| compound | symmetry | case | functional | result | experiment |
|---|---|---|---|---|---|
| Lu2Mg2Ru | I4/mmm | - | PBEsol with the coupling to phonons | linear specific heat coefficient 6.88 mJ/(mol K²) | - |
| Li$_4$O$_3$Rb$_2$ | I4/mmm, no. 139 | - | optB86b-vdW | average volume per atom 13.0 Å3/atom | - |
| Co2O3 | C2/m | - | r2SCAN | theoretical VBM–CBM gap 0.38 eV | Co2O3 (phase not stated): band gap 1.8 eV (approximate value) |
| Pb | Fm-3m | - | PBE | DOS within ~0.2 eV of E$_F$ 0.520 states/eV per atom; average v$_F$ 13.60 10⁵ m/s | - |
| titanium disilicide | I4/mcm, no. 140 | - | r2SCAN | DOS within ~0.4 eV of E$_F$ 0.820 states/eV per atom | - |
| InO$_4$RbSi | Pna2$_1$, no. 33 | gap: G0W0 | the Bethe-Salpeter equation (on r2SCAN's bands) | lowest singlet exciton binding energy from the Bethe–Salpeter equation 0.883 eV; energy of the first bright exciton relative to the lowest singlet exciton 545 meV; E(first non-dark singlet) − E(S$_1$) 24 meV; total oscillator strength of the lowest bright exciton 0.26 per nm³; lowest bright exciton oscillator strength for optimally polarised light 0.8 per nm³; singlet–triplet exchange splitting of the lowest exciton 191.5 meV | - |
| MnSiSr | P4/nmm, no. 129 | - | PBE | mass per unit volume 3.90 g/cc; formation energy with respect to competing phases 71 meV per atom; E$_{coh}$ 3.65 eV/atom; density of states at the Fermi level 0.50 per eV per atom | - |
| Ag$_2$Br$_4$Cd | I$\bar{4}$, no. 82 | - | r2SCAN+rVV10 | shear modulus 2.8 GPa; modulus of elasticity 8.1 GPa | - |
| HTi$_2$ | Pmmm, no. 47 | - | r2SCAN | mass per unit volume 4.26 g/cc; E$_{coh}$ 4.11 eV/atom; density of states at the Fermi level 0.686 per eV per atom | - |
| rock-salt SrS | Fm-3m | +1.5% biaxial strain in the (001) plane | PBE+D3(BJ) | average volume per atom 27.6 Å3/atom | unstrained SrS (Fm-3m): volume 27.27 Å³/atom (diffraction) |
| La3NiN | Pnma | - | PBEsol, from the Fermi surface | average plasma frequency 2.02 eV | - |
| lithium fluoride | - | +1% biaxial strain in the (111) plane, other dimensions held | GW (G₀W₀@PBE) | theoretical VBM–CBM gap 13.31 eV | unstrained LiF (rock-salt, Fm-3m): band gap 14.0 eV (approximate) |
| BaHInPb | P3m1, no. 156 | - | HSE06 | enthalpy of formation -0.48 eV/atom | - |
| MnN$_2$Ti | P4/mmm, no. 123 | - | r2SCAN | mass per unit volume 5.79 g/cc; formation energy with respect to competing phases -3 meV per atom; E$_{coh}$ 5.64 eV/atom; density of states at the Fermi level 0.34 per eV per atom | - |
| TlZnCl3 | P63/mmc | - | HSE06 | theoretical direct band gap 4.57 eV | - |
| KSbZn | P6$_3$/mmc, no. 194 | - | HSE06 | theoretical VBM–CBM gap 1.33 eV | - |